[an optimally tuned hybrid with spin-orbit coupling] Sc2Sb3Te3Br9 [P31m]: calculated energy band gap = 2.0 eV
[DFT-PBEsol] ordered Sc0.75In0.25N [I4/mmm, tetragonal]: calculated energy band gap = 0.5 eV
[DFT-PBE] NaYO2 [R-3m, rhombohedral]: calculated energy band gap = 4.3 eV
[DFT-r2SCAN] Tc2CoBe3 [P6_3/mmc, hexagonal]: calculated energy band gap = 0.0 eV
[GLLB-SC] marcasite-type OsAs2: calculated energy band gap = 1.2 eV; vs measured: optical gap 0.9 eV (298 K, approximate, diffuse reflectance)
[HSE06@PBE] Nowotny–Juza LiZnAs, at 8 GPa: calculated energy band gap = 1.5 eV; vs measured: LiZnAs (F-43m) at ambient pressure: band gap 1.51 eV
[an optimally tuned hybrid with spin-orbit coupling] matlockite (PbClF) [P4/nmm]: calculated energy band gap = 5.1 eV; vs measured: optical gap 4.59 eV (single crystal, transmission edge)
[DFT-HSE06] Pd3P2Se6S2 [P-3m1, trigonal]: calculated energy band gap = 2.1 eV
[r2SCAN+rVV10] SrGeI4 [P2_1/m, monoclinic]: calculated energy band gap = 2.5 eV
[DFT-r2SCAN] shandite-type Ni3Sn2S2 [R-3m], -2.4% uniaxial strain along [0001]: calculated energy band gap = 0.0 eV; vs measured: unstrained Ni3Sn2S2 (R-3m): band gap 0 eV (metallic, no gap)
[DFT-HSE06] Rb2S [P-62m]: calculated energy band gap = 2.9 eV
[DFT (LDA)] W2RuAl5 [P4/mmm, tetragonal]: calculated energy band gap = 0.0 eV
[r2SCAN+rVV10] Ba2TeO3 [Imm2, orthorhombic]: calculated energy band gap = 0.5 eV
[DFT-HSE06] NaReO4 [Pnma]: calculated energy band gap = 6.2 eV
[DFT-HSE06] BaP2N4 [Ama2]: calculated energy band gap = 4.9 eV
[GW (G₀W₀@r2SCAN)] TaBO4 [I41/amd]: calculated energy band gap = 5.6 eV
[HSE06@PBE] Ga5InP4As2 [Cm, monoclinic]: calculated energy band gap = 1.6 eV
[DFT-HSE06] SrLu2Al2O7 [Ima2, orthorhombic]: calculated energy band gap = 5.7 eV
[HSE06@PBE] antifluorite Li2Se, biaxial ε∥ = +1.5%, (001) plane: calculated energy band gap = 3.7 eV
[DFT-HSE06] FeSnS3 [Cc, monoclinic]: calculated energy band gap = 1.1 eV
[DD-RSH-CAM] zabuyelite (Li2CO3) [C2/c, monoclinic]: calculated energy band gap = 10.9 eV; vs measured: optical gap 7.5 eV (roughly, between 7.1 and 7.6 eV by the onset's assumed shape, at 295 K, by reflection electron energy loss spectroscopy)
[HSE06+D3] Ga2SiF6 [Fm-3m, cubic]: calculated energy band gap = 5.5 eV
[r2SCAN+rVV10] vacancy-ordered double perovskite Rb2ZrCl6 [Fm-3m]: calculated energy band gap = 3.9 eV
[DFT-HSE06] Er2O2(CN2) [P-3m1, trigonal] (remark: 4f levels left out): calculated energy band gap = 5.3 eV